Calculated properties

Within HSE06 with spin–orbit coupling, CB electrons in Ag<sub>2</sub>BaS<sub>3</sub>SnTe [P1] is found to have a Seebeck coefficient at 300 K and a carrier concentration of 1e+18 cm⁻³ of -342 uV/K, a Seebeck coefficient at 300 K and a carrier concentration of 1e+19 cm⁻³ of -162 uV/K, a Seebeck coefficient at 300 K and a carrier concentration of 1e+20 cm⁻³ of -72 uV/K and a Seebeck coefficient at 300 K and a carrier concentration of 1e+21 cm⁻³ of -51 uV/K.

La3Pd2Ag4 [C2/m] was studied in DFT-r2SCAN, where its La 5d projected DOS at the Fermi level (states/eV per La atom) equals 1.10, its La 4f projected DOS at the Fermi level (states/eV per La atom) equals 0.11, its Pd 4d projected DOS at the Fermi level (states/eV per Pd atom) equals 0.12 and its Ag 4d projected DOS at the Fermi level (states/eV per Ag atom) equals 0.036.

Within DFT-r2SCAN, FeGa<sub>3</sub> [P4<sub>2</sub>/mnm] is found to have a bulk modulus of 118 GPa.

Within DFT-r2SCAN, BaGe<sub>2</sub>In<sub>2</sub> [P-3m1] is found to have a mass density of 5.97 g/cc, an energy relative to competing phases of 0 meV per atom, an E<sub>coh</sub> per atom of 3.36 eV/atom and a Fermi-level density of states of 0.07 per eV per atom.

Na4Ce3NdS8 [R-3m] was studied in DFT-r2SCAN, where its m<sub>e</sub>* equals 2.40 mₑ.

Within DFT-r2SCAN, PtCu4 [I4/m] is found to have a ρλ product along the least favorable axis of 9.97 ×10⁻¹⁶ Ω m².

The (100) surface of Sc2S3 [Fddd] (3.7 Å film) was studied in HSEsol, where its theoretical electronic band gap equals 2.87 eV. In experiments on bulk Sc2S3 (Fddd), the band gap is 2.53 eV (powder, diffuse reflection spectroscopy).

Within r2SCAN with HSE06 band edges, a lithium atom occupying a strontium lattice site (Li<sub>Sr</sub>) in CuLuS<sub>3</sub>Sr [Cmcm] is found to have an acceptor ionization energy (-/0) of 0.05 eV and an E<sub>c</sub> − ε(-/0) of 2.22 eV.

Within r2SCAN+rVV10, CuInSe<sub>2</sub> (110) with an AgBr (110) overlayer is found to have an interfacial work of separation of 0.715 J m⁻², a shortest interatomic distance across the interface of 2.65 Å and a dipole potential step across the interface of 0.167 eV.

Within r2SCAN with spin–orbit coupling, LaSSeTl [R3m] is found to have a VB spin splitting of 0.00 meV and a magnitude of the conduction-band spin splitting of 240 meV.

As<sub>2</sub>Fe<sub>12</sub>Ge<sub>3</sub> [R32] was studied in DFT-r2SCAN, where its ΔE<sub>f</sub> equals 0.01 eV/atom.

Within DFT-r2SCAN, half-Heusler NiSnTi (remark: signs depend on the cell's orientation) is found to have a d14 coefficient for second-harmonic generation of -23.5 pm/V.

BrClI<sub>2</sub>Ti<sub>2</sub> [Pmn2<sub>1</sub>] was studied in DFT-HSE06, where its largest absolute integrated magnetization in any Ti atomic sphere equals 1.57 μ_B.

Within DFT-r2SCAN, CuO<sub>10</sub>V<sub>4</sub> [C2/m] is found to have a mass density of 3.94 g/cc, an energy relative to competing phases of 7 meV per atom, an E<sub>coh</sub> per atom of 5.73 eV/atom and a Fermi-level density of states of 0.18 per eV per atom.

Cr<sub>2</sub>MnO<sub>8</sub> [P-3] was studied in r2SCAN+U+rVV10, where its total magnetic moment per atom equals 0.27 μB per atom.

Within DFT-r2SCAN, Y4Ru3Au [P4/mmm] is found to have a hyperbolic window width of 0.00 eV and an interband ε<sub>2</sub> averaged over 800–2500 nm of 36.

Within r2SCAN+rVV10, amorphous 71.8TiO<sub>2</sub>–16Ta<sub>2</sub>O<sub>5</sub>–12.2Bi<sub>2</sub>O<sub>3</sub> (mol%) (remark: a learned potential made the glass) is found to have a ρ of 6.061 g/cc, a Young modulus of 87.712 GPa, an average coordination number of the cations of 5.581, a bond length (mean) of 2.019 Å and a ΔE<sub>f</sub> of -2.925 eV/atom.

Nb5Ru6In [P2/m] was studied in DFT-r2SCAN, where its Nb 4d projected DOS at the Fermi level (states/eV per Nb atom) equals 0.89, its Ru 4d projected DOS at the Fermi level (states/eV per Ru atom) equals 0.72, its In 5s projected DOS at the Fermi level (states/eV per In atom) equals 0.027 and its In 5p projected DOS at the Fermi level (states/eV per In atom) equals 0.25.

Within DFT-r2SCAN, CuRhSc<sub>2</sub> [Fm-3m] is found to have a plasma frequency ω<sub>p</sub> of 5.59 eV, a root-mean-square Fermi velocity of 5.73 ×10⁵ m/s and a product of electrical resistivity ρ and carrier mean free path λ of 9.27 ×10⁻¹⁶ Ω m².

The complex formed by a hafnium atom occupying an aluminum lattice site and a nitrogen atom occupying an oxygen lattice site (Hf<sub>Al</sub>–N<sub>O</sub>) in alpha-Al<sub>2</sub>O<sub>3</sub> was studied in PBE0, where its ε(+/2+) − E<sub>v</sub> equals 1.45 eV, its ε(0/+) − E<sub>v</sub> equals 2.53 eV, its acceptor ionization energy (-/0) equals 7.86 eV and its ε(2-/-) − E<sub>v</sub> equals 8.16 eV.

Within DFT-r2SCAN, B<sub>4</sub>Mn [Pnnm] is found to have a ΔE<sub>f</sub> of -0.24 eV/atom.

O<sub>4</sub>TaV [C2/m] (temp. 600 K) was studied in r2SCAN+U, where its cubic anharmonicity of the forces at classical thermal amplitudes as a percentage of the harmonic term equals 21, its percent of heat-carrying phonon scattering due to four-phonon processes equals 8 and its percentage contribution of tunneling to thermal conductivity equals 8.

Within DFT-r2SCAN, Ti2Rh [I4/mmm] is found to have a mean net atomic charge of Rh from Bader analysis of -1.61 e.

Within r2SCAN+rVV10, CsO<sub>2</sub>Y [R-3m] is found to have a volume of 18.2 Å³/atom.